With r²SCAN+rVV10 with HSE06 band edges, we obtain for a film of LiTl(110) on CeO₂(111) (remark: this method failed a lab check: a barrier's change between two metals on one substrate) a barrier height Φ_Bn of 0.76 eV and a barrier height Φ_Bp of 2.72 eV.

Calculations on the palladium indium antimonide Pd₆InSb₂ (space group P6̄2m) with r2SCAN yield an optical absorption per unit volume of a small spherical particle in water between 400 and 700 nm of 20 μm²/μm³ and an optical absorption per unit volume of a small spherical particle in water between 700 and 1350 nm of 3.9 μm²/μm³.

Calculations on La2USe5 (space group Pnma) with r²SCAN+rVV10 shifted to the HSE06 gap yield a long-wavelength limit of the optical refractive index n_∞ of 2.84, an electronic part of the relative permittivity (ε_el) of 8.09, a n(589 nm) of 3.13, a long-wavelength Δn of 0.152, an optical birefringence at 589 nm of 0.289 and a direct absorption edge (α = 1 μm⁻¹) of 1.54 eV.

Calculations on the yttrium aluminum germanide YAlGe (space group Cmcm) with r2SCAN yield an atomic volume of 20.3 Å^3/atom. As measured, YAlGe (Cmcm) has a volume of 20.31 Å³/atom (diffraction).

With r²SCAN+rVV10, we obtain for C8H18N3S3V (space group P21) an energy above the hull (EAH) of 168 meV/atom, a cohesive energy E_c of 4.18 eV atom⁻¹ and a ρ_calc of 1.62 g/cm3.

With r2SCAN, we obtain for scheelite thorium germanate (001) (outermost layer 2 O, subsurface ThGe, from the bulk band edges) a surface ionization potential (IP) of 7.38 eV.

Calculations on Ni₂NbBO₆ (space group Pnma) (temp. 600 K) with r²SCAN+U yield a lattice thermal conductivity of 4.7 W m-1 K-1, a phonon thermal conductivity of the isotopically pure crystal of 4.7 W m-1 K-1, a lattice thermal conductivity at a grain size of 100 nm of 3.5 W m-1 K-1, a lattice thermal diffusivity of 1.2 mm²/s, a C_V per unit volume of 3.76 MJ/(m³ K) and a C_v-weighted anharmonic phonon linewidth as % of frequency of 3.3.

With r²SCAN+rVV10 shifted to the HSE06 gap, we obtain for CsIn2Sn2Br7 (space group Imm2) a n_a(589 nm) of 2.92, a b-axis refractive index at 589 nm of 2.79 and a real part of the refractive index for E ∥ c at 589 nm of 2.98.